We ran GW (G₀W₀@r2SCAN) on Nb2Co2AlSb (space group I-42d) and found that its quasiparticle weight at valence top is 0.74 and its quasiparticle weight at conduction bottom is 0.75.
We ran r2SCAN on Ge4SiC (space group P3m1) (-2% biaxial strain in the (0001) plane) and found that its volume is 17.9 Å³/atom.
We ran r2SCAN+rVV10 on triclinic C14H13NO6Zn (space group P-1, No. 2) and found that its electron mass (at 22° from a) is 3.5 m_e, its electron mass (at 16° from c) is 11 m_e and its electron mass (at 7° from the normal to the ac plane) is 19 m_e.
When monoclinic Au5Cr (space group Cm, No. 8) is calculated with r2SCAN, the states at the Fermi level per eV per atom of its element (Cr 3d) is 0.45 and the states at the Fermi level per eV per atom of its element (Au 5d) is 0.079.
When CoIr/a-ZrO2 is calculated with r2SCAN (remark: a learned potential made the glass; this method failed a lab check: effective work function on HfO₂), the effective work function is 4.71 eV.
When orthorhombic Ag5PdY6 (space group Cmmm, No. 65) is calculated with r2SCAN (remark: metallic, and in good metals electrons carry most of the heat), the bulk over shear modulus is 2.55, the longitudinal sound speed is 4.07 km/s, the transverse sound speed is 2.06 km/s, the mean sound speed is 2.31 km/s, the Debye temperature is 241 K and the minimum lattice thermal conductivity is 0.56 W/(m K).
When the (10-17) surface of Ba2La2NiTe2O12 (space group R-3) (ending in O over O, half a plane of Ni, BaLa, TeO, O and O) is calculated with r2SCAN+U, the surface energy is 0.92 J/m2.
When hexagonal Ca3AsP2 (10-10) (space group P-62m, No. 189) is calculated with r2SCAN, the surface energy is 1.06 J/m2.
When trigonal MoFeCl6 (space group P-31c, No. 163) is calculated with r2SCAN+U+rVV10, the largest spin moment within a sphere is 4.04 μB.
We ran RPA+ on HSE06's orbitals on In_i migration in corundum alumina (+3 charge state) (remark: r2SCAN's value in the smaller cell, where this and the later corrections are taken, differs from the larger cell's by 0.22 eV; this method missed its lab check) and found that its migration barrier (in all three dimensions) is 3.47 eV.
We ran r2SCAN+U on triclinic V2MgO4 (space group P1, No. 1) and found that its bulk modulus is 177 GPa.
We ran PBEsol on monoclinic AlGa3NAs3 (space group Pm, No. 6) and found that its energy of formation is -0.30 eV/atom.
We ran Slack's formula on r2SCAN's elastic constants on tetragonal Ti3Sr4O10 (space group I4/mmm, No. 139) and found that its lattice thermal conductivity at 300 K by Slack's formula is 16.2 W/(m K).
When triclinic Ta2Cs2TeSSe4 (space group P1, No. 1) is calculated with r2SCAN (remark: without LO-TO splitting), the top optical phonon is 383 cm-1.
When Cr2CP2 (space group R-3m) is calculated with vdW-DF-cx, the volume is 10.9 Å³/atom.
We ran HSE06 with spin–orbit coupling on valence-band holes in monoclinic Y2LaN3 (space group C2/m, No. 12) and found that its highest power factor over relaxation time (with a coefficient of at least 100 microvolt per K, 300 K) is 29 ×10¹⁰ W/(m K² s).
We ran LDA on orthorhombic Sn4GePb3 (space group Pmm2, No. 25) and found that its density of states within about 0.2 eV of the Fermi level is 0.226 states/eV per atom.
When amorphous Hf60Y30Al10 oxynitride with 50% N is calculated with r2SCAN+rVV10 (remark: a learned potential made the glass), the electronic dielectric constant is 5.52 and the static dielectric constant is 22.8.
We ran PBEsol+U on monoclinic IrBa3O6 (space group C2/m, No. 12) (remark: without LO-TO splitting) and found that its top optical phonon is 710 cm-1.
When cubic Bi2Ca6NS (space group Fm-3m, No. 225) is calculated with r2SCAN+rVV10, the permittivity at 633 nm (ε1) is 7.4 and the permittivity at 633 nm (ε2) is 0.64.
When orthorhombic Zn3Si2As6H4 (space group I2_12_12_1, No. 24) is calculated with r2SCANh, the calculated least direct gap is 2.36 eV, the calculated band gap with spin-orbit coupling is 2.19 eV, the density is 4.21 g/cm³ and the energy above competing phases is 52 meV/atom.
We ran r2SCAN on RbCrIO6 (space group C2) and found that its energy above hull is 67 meV/atom, its cohesive energy is 3.77 eV/atom, its density is 4.20 g/cm³ and its formation energy with spin-orbit coupling is -1.252 eV/atom.
When rhombohedral OsMgF6 (space group R-3, No. 148) is calculated with r2SCAN, the shear modulus is 25 GPa and the Young's modulus is 57 GPa.
Experimentally, Rb2ThF6 (P-62m) has a volume of 17.29 Å³/atom (diffraction). We ran r2SCAN on Rb2ThF6 (space group P-62m) and found that its volume is 17.3 Å³/atom.